Computed values

SrTiB$_2$O$_6$ [R$\bar{3}$] by r²SCAN → ratio of bulk modulus to shear modulus 2.21, longitudinal sound velocity 7.17 km s⁻¹, transverse sound velocity 3.81 km s⁻¹, average acoustic velocity 4.26 km s⁻¹, θ$_{Debye}$ 566 K, minimum lattice contribution to the thermal conductivity 1.6 W/(m K)
Pt$_5$Ni$_7$ [P2] by r²SCAN → crystal density 14.91 g cm⁻³, signed distance to the hull of all other phases (positive above) 23 meV atom⁻¹, crystal binding energy relative to isolated atoms 5.18 eV/atom, Fermi-level density of states 0.78 per eV per atom
PdCu6Zn2 [C2/m] by r²SCAN → bulk modulus 154 GPa
CuNi$_6$Fe [P4/mmm] by r²SCAN → stiffness matrix element C$_{11}$ 282 GPa, stiffness matrix element C$_{12}$ 172 GPa, stiffness matrix element C$_{13}$ 173 GPa, stiffness matrix element C$_{33}$ 281 GPa, stiffness matrix element C$_{44}$ 139 GPa, stiffness matrix element C$_{66}$ 140 GPa
Zn$_4$CdSe$_5$ [R3m] by r²SCAN → E$_{form}$ -0.81 eV/atom
Eu2BN2Br [R-3m], at 600 K by r²SCAN → lattice thermal conductivity along the a axis within a single 100 nm grain 2.0 W/(m K), lattice contribution to the thermal conductivity along b within one grain of size 100 nm 2.0 W/(m K), lattice thermal conductivity κ$_L$ of an individual 100 nm crystallite along the c axis 1.1 W/(m K)
Er$_5$Sb$_3$ [P6$_3$/mcm] by r2SCAN+rVV10 → mean vibrational wavenumber of the Er sublattice 98 cm⁻¹, mean vibrational wavenumber of the Sb sublattice 124 cm⁻¹
Pb$_3$SrS$_4$ [Cmmm], point defect P$_{S}$ (next to 5 Pb and 1 Sr), on 1 of 16 sublattice sites by r²SCAN → unit cell dimension a 8.443 Å, length of lattice vector b 12.01 Å, c-axis lattice parameter 4.226 Å, average bond length at the dopant site (6 nearest neighbors) 2.924 Å, ΔV/V (per-atom volumes) -0.646 %
Y$_3$N$_2$S [P6$_3$/mmc] by r²SCAN → ω$_p$ 3.56 eV, root mean square (RMS) electron velocity on the Fermi surface 6.55 ×10⁵ m/s, ρλ 25.5 ×10⁻¹⁶ Ω m², ω$_p$,min 0.90 eV, largest principal plasma frequency 4.32 eV, electrical resistivity times electron mean free path (ρ·λ) for transport along the best axis 17.4 ×10⁻¹⁶ Ω m²
Sr2O(OH)2 [P-3m1] by r2SCAN+rVV10 → effective mass of electrons in the (001) plane 0.48 m_0, effective electron mass in the c direction 0.51 m_0
CsF (100) (Fm$\bar{3}$m) deposited on BaZrN$_2$ (001) (P4/nmm) by r2SCAN+rVV10 → work of separation per unit area 0.780 J/m², shortest distance across the interface 2.69 Å, interfacial dipole energy -0.610 eV
NaSrTbCl6 [P-31c] by HSE06 (remark: 4f levels left out) → calculated E$_g$ (direct) 6.66 eV
Pd3AgAu4 [I4/mmm] by r²SCAN → bulk modulus 158 GPa
Al$_{20}$Ti$_2$Pr [Fd$\bar{3}$m] by r²SCAN (remark: 4f levels left out) → calculated energy band gap 0.00 eV [measured: band gap = 0 eV (a metal, no gap)]
CoZrHf$_2$ [P4/mmm] by r²SCAN → N(E$_F$) 0.83 per eV per atom
PtPd$_3$La$_3$ [Imm2] by r²SCAN → volume 24.4 A^3/atom
a-La$_{0.59}$Ta$_{0.31}$Zr$_{0.05}$Te$_{0.05}$O$_{1.86}$ by r2SCAN+rVV10 (remark: a learned potential made the glass) → average Born effective charge of La 4.23 e, average Born effective charge of O -2.50 e, average Born effective charge of Ta 5.54 e, average Born effective charge of Te 3.88 e, average Born effective charge of Zr 4.98 e
Ga$_4$Ni$_5$Ba$_2$ [Fmmm] by r²SCAN → zz component of the Ba electric-field-gradient tensor in its principal axis system -11.4 ×10²¹ V/m², asymmetry parameter η of the Ba EFG tensor 0.98, Ba quadrupolar coupling constant C$_Q$ (absolute value) 65.2 MHz, highest NQR transition frequency for Ba 37.4 MHz, zz component of the Ga electric-field-gradient tensor in its principal axis system -6.97 ×10²¹ V/m², asymmetry parameter η of the Ga EFG tensor 0.33
Mg$_3$Ca$_2$Sr [P4/mmm] by r²SCAN → reflectance at a wavelength of 450 nm 58 %, reflectance at a wavelength of 550 nm 62 %, reflectance at a wavelength of 633 nm 57 %, reflectance at a wavelength of 650 nm 57 %
SeOF$_2$ (seleninyl fluoride) [P1], P = 1 GPa by LMBJ → calculated energy band gap 4.96 eV
InYTe$_2$ [C2/m] by r2SCAN+rVV10 → n(Y 4d) per atom summed over filled states 1.9, n(In 5s) per atom summed over filled states 1.8, In 5s-band center vs. VBM (occupied states) -3.80 eV, n(In 5p) per atom summed over filled states 1.2, n(Te 5s) per atom summed over filled states 1.7, Te 5s-band center vs. VBM (occupied states) -11.05 eV
Nb$_3$B$_2$ (100) (P4/mbm) deposited on ZnTe (110) (F$\bar{4}$3m) by r2SCAN+rVV10 (remark: this method failed a lab check: work of separation) → work of separation per unit area 2.19 J/m²
stannite copper zinc germanium sulfide by HSE06 → energy at which optical absorption first reaches 10 per micrometre 3.000 eV, optical reflectivity at a wavelength of 589 nm 20.96 %, n at 589 nm 2.687, Im(ñ) at 589 nm 0.077, n at 193 nm 2.501, Im(ñ) at 193 nm 1.324 [measured: Cu2ZnGeS4 (I-4): refractive index = 2.65 (at 886 nm, variable-angle spectroscopic ellipsometry)]
eta-Al$_2$NiTi$_3$O, one aluminum and one nickel atom with their lattice sites swapped, charge: 0 by r²SCAN → ΔE for site exchange of a nearby atom pair 1.13 eV
CsNaAsH [P3m1] by AK13 → average electron effective mass 0.93 m_0
Y3Mg3PtAl2 [P-62m] by r²SCAN → N(E$_F$) 0.62 per eV per atom
Bi$_3$Ba$_2$ [Immm], (001) biaxial strain, ε = +1% by HSE06 → volume 39.6 A^3/atom [measured: unstrained Bi3Ba2 (Immm): volume = 38.43 Å³/atom (293 K, diffraction)]
RuCo$_3$Y$_2$ [R$\bar{3}$m] by r²SCAN → E$_{form}$ -0.17 eV/atom
amorphous C35Si31H18N16 at 2.638 g/cm³ by r2SCAN+rVV10 (remark: a learned potential made the glass; this method failed its lab check; its conductivities tend to be low) → Allen–Feldman thermal conductivity κ$_{AF}$ at T = 100 K 0.448 W/(m K), Allen–Feldman thermal conductivity κ$_{AF}$ at T = 150 K 0.713 W/(m K), Allen–Feldman thermal conductivity κ$_{AF}$ at T = 200 K 0.907 W/(m K), Allen–Feldman thermal conductivity κ$_{AF}$ at T = 250 K 1.04 W/(m K), Allen–Feldman thermal conductivity κ$_{AF}$ at T = 400 K 1.27 W/(m K), Allen–Feldman thermal conductivity κ$_{AF}$ at T = 500 K 1.34 W/(m K)
γ-silver sulfide iodide by r²SCAN → frequency of the most intense Raman mode 69 cm⁻¹, area percentage of the strongest Raman peak 34, scattering efficiency of the most intense Raman band 1500 ×10⁻⁹ per cm per sr, combined scattering efficiency of all Raman-active modes 4400 ×10⁻⁹ per cm per sr, mean ε$_∞$ 7.36
Mg$_2$Bi$_2$O$_5$ [Pnma], treated as non-magnetic by r2SCAN+U+rVV10 → volume 13.4 A^3/atom
CoCaAs$_2$ [P4/nmm] by r²SCAN → normalized volume derivative of the magnetic moment, (V/M)(dM/dV) 2.31, B 69.2 GPa